| formula | space group | case | functional | average volume per atom [Å3/atom] | lab value |
|---|---|---|---|---|---|
| Cs$_2$TaSBr$_5$ | I4mm | - | r2SCAN+rVV10 | 33.2 | - |
| NbVN | P4/nmm | - | DFT-PBEsol | 11.4 | - |
| BiAsSe3 | P21/m | - | r2SCAN+rVV10 | 26.7 | - |
| CsTlCuAgBr$_3$Cl | P1 | - | DFT-r2SCAN | 34.7 | - |
| HfCu$_2$Al$_5$ | I4/mmm | - | DFT-r2SCAN | 14.9 | - |
| Ba$_4$AgSn | C2/c | - | DFT-r2SCAN | 46.8 | - |
| NiSbF$_5$ | P$\bar{1}$ | - | r2SCAN+U | 14.0 | - |
| Y$_2$RhAuAl$_4$ | Amm2 | - | DFT-r2SCAN | 19.2 | - |
| In4AlP3Sb2 | Imm2 | at 8 GPa | DFT-PBEsol | 24.9 | - |
| tetradymite-type Hf$_2$PTe$_2$ | R$\bar{3}$m | - | DFT-r2SCAN | 25.8 | - |
| BaMgSeSO8 | R3 | at 2.5 GPa | DFT-PBEsol | 12.5 | - |
| CsKUCl$_6$ | P$\bar{3}$1c | - | r2SCAN+U | 40.4 | - |
| YO$_2$ | C2/m | - | DFT (LDA) | 12.1 | YO2 (P21/c): volume 17.16 Å³/atom (diffraction) |
| KCdCrBr$_6$ | P312 | - | DFT-PBEsol | 32.1 | - |
| Hg$_2$GeSiP$_4$ | I$\bar{4}$ | - | DFT-r2SCAN | 21.8 | - |
| AmVSi$_2$O$_7$ | C2 | - | r2SCAN+U | 12.0 | - |
| SrCa$_3$Mn$_4$O$_{12}$ | Pmc2$_1$ | - | DFT-r2SCAN | 10.4 | - |
| Sc$_3$CoPb$_3$Ge$_2$ | P$\bar{6}$2m | - | DFT-HSE06 | 21.6 | - |
| chalcopyrite-type ZnGeP$_2$ | - | +1.2% (001) biaxial strain | MACE-MPA-0 (machine-learned potential) | 20.8 | unstrained ZnGeP2 (I-42d): volume 20.05 Å³/atom (diffraction) |
| Rb2PbCd2Se4 | C2/m | +1% uniaxial strain along [010] | r2SCAN+rVV10 | 30.8 | - |
| YNiPt | P$\bar{6}$2m | - | DFT-r2SCAN | 17.4 | - |
| NaLiMgCl$_4$ | P2/m | - | SCAN+rVV10 | 20.8 | - |
| Au$_3$NbSe$_2$STe | Cm | - | DFT-PBEsol | 26.9 | - |
| Y3ZrRh4 | P4/mmm | - | PET-OMAD-S (machine-learned potential) | 18.8 | - |